Simulation summary

CaBi4O9 (P2/c) was studied in GW (G0W0@r2SCAN), where its calculated least direct gap equals 2.59 eV, its quasiparticle weight at valence top equals 0.74, its quasiparticle weight at conduction bottom equals 0.77, its calculated band gap with spin-orbit coupling equals 2.32 eV and its calculated least direct gap with spin-orbit coupling equals 2.57 eV.
triclinic Ti₁₈Mn₃BaO₃₈ (P-1) was studied in r2SCAN+U, where its calculated least direct gap equals 0.49 eV.
Within hybrid DFT (HSE06), α-Ti(HPO₄)₂·H₂O is found to have a calculated least direct gap of 4.97 eV and a calculated band gap with spin-orbit coupling of 4.94 eV.
Within LC-ωPBE, hexagonal barium manganite (BaMnO₃) (P6₃mc) (structure optimized with r2SCAN+U) is found to have a calculated least direct gap of 9.31 eV.
Within GW (G0W0@r2SCAN), NaSmS2 (R-3m) (remark: 4f levels left out) is found to have a calculated least direct gap of 4.61 eV, a quasiparticle weight at valence top of 0.77 and a quasiparticle weight at conduction bottom of 0.81.
Within hybrid DFT (HSE06), Mg3PN (Pm-3m) is found to have a calculated least direct gap of 2.50 eV and a calculated band gap with spin-orbit coupling of 2.48 eV.
Within hybrid DFT (HSE06), RbCaLaBr6 (P-31c) is found to have a calculated least direct gap of 5.80 eV, a calculated band gap with spin-orbit coupling of 5.64 eV and a calculated least direct gap with spin-orbit coupling of 5.71 eV.
Ag2GeSeS2 (Cmc21) was studied in hybrid DFT (HSE06), where its calculated least direct gap equals 1.46 eV and its calculated band gap with spin-orbit coupling equals 1.44 eV.
Within hybrid DFT (HSE06), trigonal USrTlCl₆ (P-31c) is found to have a calculated least direct gap of 3.11 eV.
Bi2VSe4 (C2/m) was studied in hybrid DFT (HSE06), where its calculated least direct gap equals 1.32 eV.
Within hybrid DFT (HSE06), triclinic C₁₇H₁₆N₂O₄ (P-1) is found to have a calculated least direct gap of 4.22 eV and a calculated band gap with spin-orbit coupling of 4.16 eV.
Within hybrid DFT (HSE06), tetragonal AlGaCaSe₄ (I-4) is found to have a calculated least direct gap of 3.80 eV.
Within DFT (r2SCAN), SrThF6 (Fm-3m) is found to have a calculated least direct gap of 7.64 eV and a calculated band gap with spin-orbit coupling of 7.30 eV.
Within hybrid DFT (HSE06), monoclinic CrHgTeO₆ (C2/c) is found to have a calculated least direct gap of 2.87 eV and a calculated band gap with spin-orbit coupling of 2.85 eV.
monoclinic SiSeS (P2₁/c) was studied in hybrid DFT (HSE06), where its calculated least direct gap equals 3.72 eV and its calculated band gap with spin-orbit coupling equals 3.69 eV.
tetragonal Ga₄Pb₄GeS₁₂ (P-42₁c) was studied in HSE06+D3, where its calculated least direct gap equals 3.05 eV. Experimentally, it has a band gap of 2.35 eV (optical spectrum).
rhombohedral FeMg₄S₅ (R-3m) was studied in hybrid DFT (HSE06), where its calculated least direct gap equals 3.17 eV.
Within hybrid DFT (HSE06), monoclinic RbSbS₃ (P2₁) is found to have a calculated least direct gap of 2.54 eV, a calculated band gap with spin-orbit coupling of 2.44 eV and a calculated least direct gap with spin-orbit coupling of 2.51 eV.
monoclinic C₁₁H₁₉NO₅ (P2₁) was studied in hybrid DFT (HSE06), where its calculated least direct gap equals 6.37 eV and its calculated band gap with spin-orbit coupling equals 6.37 eV.
Within r2SCAN+rVV10, orthorhombic UAuRbTeSe₂ (Cmcm) is found to have a calculated least direct gap of 0.64 eV and a calculated band gap with spin-orbit coupling of 0.49 eV.
rhombohedral MnLi₂Br₆ (R-3) was studied in hybrid DFT (HSE06), where its calculated least direct gap equals 1.44 eV.
Within G0W0@PBE, PdSe (P42/mbc) (on the r2SCAN structure) is found to have a calculated least direct gap of 0.66 eV.
Within hybrid DFT (HSE06), rock-salt radium selenide (Fm-3m) is found to have a calculated least direct gap of 3.12 eV.
Within hybrid DFT (HSE06), Rb2SnI6 (Fm-3m) is found to have a calculated least direct gap of 0.85 eV.
Within hybrid DFT (HSE06), monoclinic CH₇N₇O₄ (Pc) is found to have a calculated least direct gap of 3.74 eV and a calculated band gap with spin-orbit coupling of 3.66 eV.
Within hybrid DFT (HSE06), tetragonal Y₄Na₅Si₄O₁₆F (I-4) is found to have a calculated least direct gap of 6.74 eV and a calculated band gap with spin-orbit coupling of 6.70 eV.
monoclinic ZnNa₂S₂ (P2₁/c) was studied in hybrid DFT (HSE06), where its calculated least direct gap equals 3.47 eV and its calculated band gap with spin-orbit coupling equals 3.46 eV.
CUBICON-type VNa₃P₃O₉N was studied in r2SCAN+U, where its calculated least direct gap equals 1.76 eV.
Within GW (G0W0@HSE06), V2O3 (C2/c) is found to have a calculated least direct gap of 2.34 eV, a calculated band gap with spin-orbit coupling of 2.24 eV, a quasiparticle weight at valence top of 0.74 and a quasiparticle weight at conduction bottom of 0.75. When it is measured, the band gap is 0.75 eV (monoclinic, antiferromagnetic insulator, single crystal, optical conductivity) and the band gap is 0.6 eV (at an unstated temperature).
Within DFT (r2SCAN), rhombohedral BeCd₄Te₅ (R3m) is found to have a calculated least direct gap of 1.38 eV.
Within hybrid DFT (HSE06), monoclinic KPuO₅As (C2/c) is found to have a calculated least direct gap of 2.75 eV.
Within hybrid DFT (HSE06), monoclinic WZn₂O₄ (C2/c) is found to have a calculated least direct gap of 1.91 eV and a calculated band gap with spin-orbit coupling of 1.82 eV.